Computed values

Y2PdAu (Amm2) was studied in r2SCAN, where its DOS at the Fermi level equals 0.56 per eV per atom.
18H-SiC (P3m1) (at 600 K) was studied in r2SCAN, where its percentage ratio of third-order to harmonic forces under classical thermal sampling equals 14, its percent of heat-carrying phonon scattering due to four-phonon processes equals 3 and its coherences' conductivity κC as a percentage of total lattice thermal conductivity equals 3.
Within r2SCAN, V6Mn5Ni (Immm) is found to have a DOS at the Fermi level of 0.63 per eV per atom.
Within r2SCAN, BaSi(BO3)2 (No. 148) (at a temperature of 600 K) is found to have a phonon frequency at which cumulative κ_lat reaches 50% of the total of 142 cm^-1 and a phonon frequency at which cumulative κ_lat reaches 90% of the total of 526 cm^-1.
Within r2SCAN + SOC, holes in Ag2Ga2Se3S (C2) (remark: The undoped crystal's own electrons and holes change the coefficient by 10 μV/K or more up to 10¹⁸ per cm³ at 900 K, and the second set's often at heavier doping and lower temperature too. Those values hang on the gap, and on giving electrons and holes the same relaxation time. r2SCAN usually makes a gap too narrow. HSE06 gives these bands a gap of 1.61 eV) is found to have a S (300 K, doping 1e+18 cm⁻³) of 469 μV/K, a S (300 K, doping 1e+19 cm⁻³) of 281 μV/K, a S (300 K, doping 1e+20 cm⁻³) of 144 μV/K and a S (300 K, doping 1e+21 cm⁻³) of 78 μV/K.
Sn2Bi (No. 69) was studied in r2SCAN+rVV10, where its Sn 5s PDOS at EF (states/eV/Sn atom) equals 0.093, its Sn 5p PDOS at EF (states/eV/Sn atom) equals 0.34, its Bi 6s PDOS at EF (states/eV/Bi atom) equals 0.035 and its Bi 6p PDOS at EF (states/eV/Bi atom) equals 0.48.
Cu on Mg's site in CuMgVO4 (Cmcm) was studied in r2SCAN with HSE06 band edges, where its number of unpaired electrons (q = 0) equals 1 and its number of unpaired electrons (q = -1) equals 0.00.
Within r2SCAN, MgTeO4 (No. 13) is found to have a hole effective mass at 22° from the a axis of 2.3 m₀, a hole effective mass along the b axis of 7.4 m₀ and a hole effective mass at 22° from the normal to the ab plane of 8.3 m₀.
V2B3 (No. 63) (+3% uniaxial strain parallel to [100]) was studied in r2SCAN, where its min. optical phonon freq. at Γ (imag. as negative) equals 180.7 cm^-1.
Within r2SCAN+U, NaNi(SO4)F·2H2O (No. 11) is found to have a Pugh ratio (K/G) of 2.03, a P-wave velocity VP of 5.37 km/s, a sound velocity vT (shear mode) of 2.93 km/s, a Debye sound velocity vD of 3.27 km/s, a T_Debye of 459 K and a minimum lattice thermal conductivity of 1.4 W m-1 K-1.
Hf2Ru (P-3m1) was studied in HSE06, where its min. optical phonon freq. at Γ (imag. as negative) equals 77.56 cm^-1.
Within r2SCAN, ScCu4Zn8 (No. 139) (remark: metallic, and in good metals electrons carry most of the heat) is found to have a Pugh ratio (K/G) of 2.47, a P-wave velocity VP of 4.81 km/s, a sound velocity vT (shear mode) of 2.47 km/s, a Debye sound velocity vD of 2.76 km/s, a T_Debye of 343 K and a minimum lattice thermal conductivity of 0.94 W m-1 K-1.
Within HSE06, Sc on Hf's site next to Ti on Hf's site in HfZrO4 (Pc) (an ordered alloy) is found to have a magnetic moment (q = 0) of 1 Bohr magnetons, a magnetic moment (q = -1) of 0 Bohr magnetons, a magnetic moment (q = -2) of 1 Bohr magnetons and a magnetic moment (q = -3) of 2 Bohr magnetons.
Tl2BiFeO6 (No. 15) was studied in r2SCAN+U, where its number of electrons in occupied 6p states per Bi atom equals 1.4, its occupied Bi 6p band center relative to the valence band maximum equals -3.48 eV, its number of electrons in occupied 3d states per Fe atom equals 5.6, its occupied Fe 3d band center relative to the valence band maximum equals -5.84 eV, its number of electrons in occupied 2p states per O atom equals 5.0 and its occupied O 2p band center relative to the valence band maximum equals -2.47 eV.
Within r2SCAN+rVV10, BaYAgTe2S (Cmcm) is found to have an effective mass of electrons of 0.50 m₀.
Within r2SCAN, PdCu2Zn6 (No. 189) is found to have a worst-axis ρ0λ of 10.7 ×10⁻¹⁶ Ω m².
Within r2SCAN, Pd5Au4 (C2/m) is found to have a Pd 4d PDOS at EF (states/eV/Pd atom) of 1.21 and an Au 5d PDOS at EF (states/eV/Au atom) of 0.27.
Within r2SCAN with HSE06 band edges, S_i in sulvanite-type copper tantalum sulfide (at the chemical potential limit most favorable to the defect) is found to have a formation energy E_f of the defect with charge +2 for a Fermi level at the top of the valence band of 1.43 eV, a formation energy E_f of the defect with charge +1 for a Fermi level at the top of the valence band of 0.71 eV, a formation energy E_f of the defect with charge 0 for a Fermi level at the top of the valence band of 1.33 eV, a formation energy E_f of the defect with charge -1 for a Fermi level at the top of the valence band of 4.38 eV and a formation energy E_f of the defect with charge -2 for a Fermi level at the top of the valence band of 6.96 eV.
BaMgO2 (No. 152) was studied in r2SCAN, where its maximum phonon frequency equals 669 cm^-1, its highest LO phonon frequency at Γ equals 669 cm^-1, its ⟨ωph⟩ equals 295 cm^-1, its first-moment Debye temperature equals 566 K, its width of the largest phonon bandgap equals 81 cm^-1 and its zero-point energy equals 54.9 meV/atom.
AlB2-type zirconium boride ((10-10) biaxial strain, ε = -1%) was studied in MS1, where its volume per atom equals 10 Å³/atom. Measurements on unstrained ZrB2 (P6/mmm) find a volume of 10.18 Å³/atom (diffraction).
La2GaN3 (C2/c) was studied in HISS, where its computed direct band gap equals 3.234 eV.
Within LDA, the (010) Ga2AlBAs4 surface (No. 8) (d_slab = 7.7 Å) (remark: doubtful: it includes the strain energy of another functional's geometry) is found to have a γ_surf of 0.8 J m⁻².
Within r2SCAN, lithium iron arsenide (No. 129) is found to have a DOS at the Fermi level of 0.076 per eV per atom.
the (110) Ca2RhPtZn surface (No. 44) (terminated by a half-occupied layer of Zn, with Ca beneath) was studied in r2SCAN, where its vertical relaxation of surface zinc (negative towards the centre of the slab) equals -0.20 Å.
Within r2SCAN+U+rVV10, K2WOCl5 (No. 107) is found to have a W–O nearest-neighbor distance of 1.71 Å, a W–Cl nearest-neighbor distance of 2.40 Å and a K–Cl nearest-neighbor distance of 3.36 Å.
Ge substituting for Si (site 1 of 4) in TiNi3Si8 (R-3m) (4.17% Ge) was studied in HSE06, where its electronic density of states near the Fermi level (within about 0.4 eV) equals 0.309 states/eV per atom.
Within r2SCAN + SOC, hole carriers in Ga3AlP4 (No. 215) is found to have a (PF/τ)_max (300 K) of 17 ×10¹⁰ W/(m K² s), a (PF/τ)_max (600 K) of 47 ×10¹⁰ W/(m K² s) and a (PF/τ)_max (900 K) of 84 ×10¹⁰ W/(m K² s).
CaNiGeSi (No. 63) was studied in r2SCAN, where its Ca 3d PDOS at EF (states/eV/Ca atom) equals 0.27, its Ni 3d PDOS at EF (states/eV/Ni atom) equals 0.44, its Ge 4s PDOS at EF (states/eV/Ge atom) equals 0.037, its Ge 4p PDOS at EF (states/eV/Ge atom) equals 0.30 and its Si 3p PDOS at EF (states/eV/Si atom) equals 0.33.
BaCaPI (No. 160) was studied in r2SCAN+rVV10 shifted to the HSE06 gap, where its computed absorption edge offset above Eg equals 0.15 eV, its direct absorption onset at α = 10 μm⁻¹ equals 2.63 eV, its direct-transition absorption coefficient α(589 nm) equals 0.00 per μm and its maximum theoretical PV efficiency for a 0.5-micrometer-thick absorber (direct absorption only) equals 15.5 %.
Within r2SCAN, Ba2CaAmO6 (No. 14) is found to have an effective density of states at the valence band edge at room temperature of 6.4e+20 per cm³, an energy offset ΔE to the next same-spin valence band of 0.00 eV and a magnitude of the VBM offset between spin channels of 0.76 eV.
Within r2SCAN, LaFeN2 (P3121) (at 300 K) is found to have an upper cut-off frequency enclosing 50% of the integrated spectral thermal conductivity κ(ω) for 100 nm grains of 67 cm^-1 and an upper cut-off frequency enclosing 90% of the integrated spectral thermal conductivity κ(ω) for 100 nm grains of 141 cm^-1.
InGaAl4N3P3 (No. 8) (+3% uniaxial strain parallel to [100]) was studied in SevenNet-l3i5 (machine-learned potential), where its volume per atom equals 16 Å³/atom.